Computed values

We ran r2SCAN on Zr6Ru5Al7 in P63/mcm and found that its volume is 16.7 Å3/atom.
We ran r2SCAN on NpPS4 in I41/acd and found that its bulk modulus B is 39 GPa.
We ran r2SCAN on Sc3Al2AgSe8 in R3m and found that its ΔEf is -1.40 eV atom⁻¹.
We ran r2SCAN on Sc3Co2Ru in P4/mmm and found that its spectral reflectance R(λ) at 450 nm is 48 %, its spectral reflectance R(λ) at 550 nm is 47 %, its spectral reflectance R(λ) at 633 nm is 44 % and its spectral reflectance R(λ) at 650 nm is 45 %.
We ran r2SCAN on AgZn2GaO4(001) surface in I-42m (top layer half a plane of Zn, then 2 O, from the bulk band edges) and found that its surface ionization potential (IP) is 5.44 eV.
We ran r2SCAN on Eu5Nb4O15 in P-3m1 and found that its density of electronic states at εF is 0.42 per eV per atom.
We ran r2SCAN on tetragonal dichromium boride (remark: metallic, and in good metals electrons carry most of the heat) and found that its B/G is 1.53, its vl is 9.23 km/s, its sound velocity vT (shear mode) is 5.45 km/s, its Debye sound velocity vD is 6.04 km/s, its Debye temperature (ΘD) is 857 K and its theoretical minimum κL is 2.5 W/m-K. Measurements on Cr2B (Cr2B intermetallic, Fddd) find a Debye temperature of 804 K (calorimetric, heat capacity).
We ran PET-MAD-S 1.6+D3(BJ) (machine-learned potential) on Li7TaO6 in R3 (+0.5% biaxial strain in the (10-10) plane) and found that its total energy per atom referenced to zero strain is 0.315 meV per atom and its mean in-plane stress σ∥ (positive = tensile) is 1.072 GPa.
When Mg2CuAu4In in R-3m is calculated with r2SCAN, the bulk modulus B is 107 GPa.
We ran r²SCAN with HSE06 band edges on P on Si's site in Be2SnSiAs4 in I-4 (in the growth that favours it most) (remark: further charges may be stable) and found that its formation energy with the Fermi level at midgap is 1.11 eV.
We ran Monte Carlo on r²SCAN's valleys on BeAl2Se4 in I-42m (bands: r2scan, direction: fastest, kelvin: 300, field: 100, length: 50) and found that its peak electron drift velocity is 1.30 10⁷ cm/s, its field required for 90% of maximum electron velocity is 98 kV/cm, its drop in electron drift velocity from its peak to its value at twice the peak field is 13 %, its electron drift velocity vd at E = 100 kV/cm is 1.18 10⁷ cm/s, its mean electron energy ⟨E⟩ (F = 100 kV/cm) is 0.097 eV and its electron ⟨v⟩ over the first 50 nm travelled at F = 100 kV/cm is 1.16 10⁷ cm/s.
We ran r2SCAN on CuAu6Sn in P4/mmm and found that its bulk modulus B is 130 GPa.
When YZr2As3 in Immm is calculated with r2SCAN, the first-neighbor distance r(Zr–As) is 2.74 Å and the first-neighbor distance r(Y–As) is 2.79 Å.
We ran r²SCAN with spin–orbit coupling on TaMnFe in Imma and found that its μ_orb of Fe (spins ∥ b) is 0.061 Bohr magnetons and its Fe orbital moment for magnetization along the c axis is 0.047 Bohr magnetons.
We ran PBEsol on AgIn5 in P-62m and found that its volume is 23.8 Å3/atom.
When MgZrZn in P4/nmm is calculated with BLYP, the density of states within about 0.2 eV of the Fermi energy is 0.607 states/eV per atom.